The element antimony (Sb) has an electron affinity of 1.05 eV.

The measured electron affinity of sodium (Na) is 0.55 eV.

For osmium (Os), the electron affinity is 1.08 eV.

The electron affinity of the palladium (Pd) atom is 0.56 eV.

The electron affinity of the tin (Sn) atom is 1.11 eV.

The electron affinity of dysprosium (Dy) is 0.015 eV.

The electron affinity of silver (Ag) is 1.30 eV.

The electron affinity of boron (B) is 0.28 eV.

What is the electron affinity of copper (Cu)? It is 1.24 eV.

Krypton (Kr) has no positive electron affinity: its atomic anion is unbound.